With r2SCAN meta-GGA, we obtain for FeCo3Pt4Ni6 intermetallic (Pm) an a of 4.529 Å, a unit-cell parameter b of 2.637 Å, a length of lattice vector c of 14.66 Å, a density of 13.02 g/cm³, an average nearest-neighbor distance of 2.503 Å and an angle between the a and c axes of the conventional cell of 96.31 degrees. Calculations on Cu2ZnAlTe4 (Fmm2) with r2SCAN meta-GGA yield an a of 8.406 Å, a unit-cell parameter b of 8.426 Å, a length of lattice vector c of 12.23 Å, a density of 5.598 g/cm³, an average nearest-neighbor distance of 2.582 Å and a mean separation ⟨d⟩ between zinc and its 4 closest neighbors of 2.639 Å. With optB88-vdW, we obtain for Zr2Ag intermetallic (I4/mmm) an a of 3.248 Å and a length of lattice vector c of 12.086 Å. Experiment gives it a = 3.246, c = 12.004 Å (X-ray powder diffraction). With r2SCAN+D3(BJ), we obtain for W3NbSSe7 (P3m1) an a of 3.319 Å, a length of lattice vector c of 25.81 Å, a density of 8.290 g/cm³, an average nearest-neighbor distance of 2.526 Å, a shortest Nb–X distance (X in the first shell) of 2.568 Å and a distance from niobium to the furthest atom in its first coordination sphere of 2.568 Å. With r2SCAN meta-GGA, we obtain for Pt5Au intermetallic (P4/mmm) (-1.2% biaxial strain in the (001) plane) an a of 2.759 Å, a length of lattice vector c of 12.26 Å, a density of 20.86 g/cm³, an average nearest-neighbor distance of 2.759 Å, a shortest Pt–X distance (X in the first shell) of 2.759 Å and a distance from platinum to the furthest atom in its first coordination sphere of 2.896 Å. With DFT (PBEsol), we obtain for HfFe4Al8 intermetallic (I4/mmm) (at 2.5 GPa) an a of 8.446 Å, a length of lattice vector c of 4.897 Å, a density of 5.873 g/cm³, an average nearest-neighbor distance of 2.514 Å, a shortest Al–X distance (X in the first shell) of 2.457 Å and a distance from aluminum to the furthest atom in its first coordination sphere of 3.123 Å. Calculations on ScK2SbTe3S (Pm) with r2SCAN meta-GGA yield an a of 7.590 Å, a unit-cell parameter b of 4.234 Å, a length of lattice vector c of 8.325 Å, a density of 4.271 g/cm³, an average nearest-neighbor distance of 2.951 Å and an angle between the a and c axes of the conventional cell of 106.5 degrees. With PBE+D3, we obtain for Rb3Sb2Br9 (P-3m1) an a of 7.787 Å and a length of lattice vector c of 9.652 Å. Experiment gives it a = 7.939, c = 9.718 Å (diffraction). With optB86b-vdW, we obtain for cotunnite-type CaH2 an a of 5.844 Å, a unit-cell parameter b of 3.539 Å and a length of lattice vector c of 6.731 Å. Experimentally, it has a = 5.945, b = 3.592, c = 6.805 Å (powder X-ray diffraction, on the paper's own axes). With r2SCAN meta-GGA, we obtain for TaWB2 (tantalum tungsten boride) (C2) an a of 3.228 Å, a unit-cell parameter b of 8.543 Å, a length of lattice vector c of 3.120 Å, a density of 14.91 g/cm³, an average nearest-neighbor distance of 2.116 Å and a mean separation ⟨d⟩ between tungsten and its 7 closest neighbors of 2.385 Å. With r2SCAN meta-GGA, we obtain for ZrNiAuSi2 (zirconium nickel gold silicide) (I-4m2) an a of 3.850 Å, a length of lattice vector c of 10.30 Å, a density of 8.766 g/cm³, an average nearest-neighbor distance of 2.461 Å and a mean separation ⟨d⟩ between zirconium and its 16 closest neighbors of 3.083 Å. With HSE06 hybrid DFT, we obtain for Pb4SnSe5 (lead tin selenide) (R-3m) an a of 4.342 Å, a length of lattice vector c of 53.20 Å, a density of 7.699 g/cm³ and an average nearest-neighbor distance of 3.064 Å. Calculations on K2Si2O5 (Cc) with optB86b-vdW yield an a of 16.233 Å, a unit-cell parameter b of 11.297 Å, a length of lattice vector c of 9.918 Å and a β of 115.63 degrees. With HSE06 hybrid DFT, we obtain for CaLaPS (R3m) an a of 4.203 Å, a length of lattice vector c of 20.27 Å, a density of 3.887 g/cm³, an average nearest-neighbor distance of 2.929 Å and a mean separation ⟨d⟩ between phosphorus and its 6 closest neighbors of 2.924 Å. With DFT (PBEsol), we obtain for Co2PtPd (P4/mmm) (+1% uniaxial strain along [001]) an a of 2.637 Å, a length of lattice vector c of 14.78 Å, a density of 13.55 g/cm³, an average nearest-neighbor distance of 2.621 Å, a shortest Co–X distance (X in the first shell) of 2.618 Å and a distance from cobalt to the furthest atom in its first coordination sphere of 2.637 Å. Calculations on chalcopyrite GaCuTe2 (I-42d) with r2SCAN+D4 yield an a of 6.005 Å and a length of lattice vector c of 11.960 Å. In experiments on it, a = 6.013, c = 11.93 Å (chalcopyrite, 298 K). With r2SCAN meta-GGA, we obtain for Mg2SiGeO6 (P1) (-1.5% uniaxial strain along [001]) an a of 2.884 Å, a unit-cell parameter b of 5.751 Å, a length of lattice vector c of 6.735 Å, a density of 3.803 g/cm³, an average nearest-neighbor distance of 1.769 Å and a shortest Mg–X distance (X in the first shell) of 1.823 Å. With HSE06 hybrid DFT, we obtain for KRb3Li4Te4 (Fmm2) an a of 9.834 Å, a unit-cell parameter b of 9.840 Å, a length of lattice vector c of 15.81 Å, a density of 3.619 g/cm³ and an average nearest-neighbor distance of 3.115 Å. Calculations on Pd3PtSn4 intermetallic (Pm) with r2SCAN meta-GGA yield an a of 6.133 Å, a unit-cell parameter b of 3.938 Å, a length of lattice vector c of 6.460 Å, a density of 10.53 g/cm³, an average nearest-neighbor distance of 2.664 Å and an angle between the a and c axes of the conventional cell of 90.01 degrees. Calculations on CoPt4Ni3Si4 (cobalt platinum nickel silicide) (Pm) with r2SCAN meta-GGA yield an a of 5.881 Å, a unit-cell parameter b of 3.678 Å, a length of lattice vector c of 7.029 Å, a density of 12.32 g/cm³, an average nearest-neighbor distance of 2.306 Å and an angle between the a and c axes of the conventional cell of 91.98 degrees. Calculations on Hg at the In position (site 1 of 4) in In4GaAl2N7 (indium gallium aluminum nitride) (Cm) (1 in 8) with r2SCAN meta-GGA yield an a of 14.87 Å, a unit-cell parameter b of 3.311 Å, a length of lattice vector c of 8.293 Å, an average distance from the dopant site to its 4 nearest neighbors of 2.264 Å and a relative change in volume per atom of 0.625 %. With r2SCAN meta-GGA, we obtain for BaPdAgSb2 (barium palladium silver antimonide) (P4/nmm) an a of 4.808 Å, a length of lattice vector c of 11.12 Å, a density of 7.690 g/cm³, an average nearest-neighbor distance of 2.926 Å and a mean separation ⟨d⟩ between antimony and its 4 closest neighbors of 2.777 Å. With r2SCAN meta-GGA, we obtain for HfZrTa2N4 (Pmm2) an a of 3.047 Å, a unit-cell parameter b of 5.524 Å, a length of lattice vector c of 5.302 Å, a density of 12.80 g/cm³ and an average nearest-neighbor distance of 2.217 Å. With r2SCAN meta-GGA, we obtain for Tl4O5Te (I4/m) an a of 9.665 Å, a length of lattice vector c of 3.961 Å, a density of 9.200 g/cm³ and an average nearest-neighbor distance of 2.188 Å.